DFT results

cubic InP(111)B grown on orthorhombic V2MoO8(010) | r2SCAN+rVV10 | separation work: 0.79 J m⁻² | smallest cross-interface atomic separation: 2.09 Å
MgIrSn (3 3 1) (F-43m) | r2SCAN | γ_surf: 1.1 J m⁻²
Cs2TlScF6 (Fm-3m) | r2SCAN | mean atomic volume: 21 Å^3/atom
monoclinic NaSbS2 (C2/c), interstitial S, in the growth that favours it most | r2SCAN with HSE06 band edges (remark: further charges may be stable) | defect formation energy of the 0 charge state for EF at the valence band edge: 0.95 eV | defect formation energy of the -1 charge state for EF at the valence band edge: 2.61 eV | defect formation energy of the -2 charge state for EF at the valence band edge: 3.12 eV
YScO2(O2) (P-1) | r2SCAN | calculated density: 4.70 g cm⁻³ | energy above the lowest-energy combination of other phases: 58 meV/atom | cohesive energy: 6.42 eV atom⁻¹
orthorhombic calcium zirconium trioxide (Pnma) | r2SCAN | mean atomic volume: 13 Å^3/atom; vs expt.: volume = 12.87 Å³/atom (diffraction)
KBaCu2Sb2 (Pnnm) | r2SCAN+rVV10 | calculated VBM–CBM gap: 0.0 eV
Ca2ZnTeO6 (R-3) | r2SCAN | E_hull: 62 meV/atom | cohesive energy: 4.71 eV atom⁻¹ | calculated density: 5.17 g cm⁻³ | formation energy E_f calculated with spin–orbit coupling (SOC): -2.207 eV atom⁻¹
CaCl2·2H2O (Pbcn) | r2SCAN+rVV10 | E_hull: 18 meV/atom | cohesive energy: 3.87 eV atom⁻¹ | calculated density: 1.93 g cm⁻³; vs expt.: density = 1.85 g/cm³ (298 K)
BaIrIn3 (I4mm) | r2SCAN | dip position in the reflection spectrum: 480 nm | R at the reflectance dip: 40 %
Rb2Cu2TiS4 (P42/mcm), V_S defect | HSE06 (remark: further charges may be stable) | (0/+1) charge transition level above the VBM: 1.67 eV | donor ionization energy (0/+1): 0.96 eV
AgScSeS (R3m), p-type transport | HSE06 + spin-orbit coupling | 300 K Seebeck coefficient when doped to 1e+18 carriers per cubic centimeter: 392 μV/K | 300 K Seebeck coefficient when doped to 1e+19 carriers per cubic centimeter: 205 μV/K | 300 K Seebeck coefficient when doped to 1e+20 carriers per cubic centimeter: 77 μV/K | 300 K Seebeck coefficient when doped to 1e+21 carriers per cubic centimeter: 42 μV/K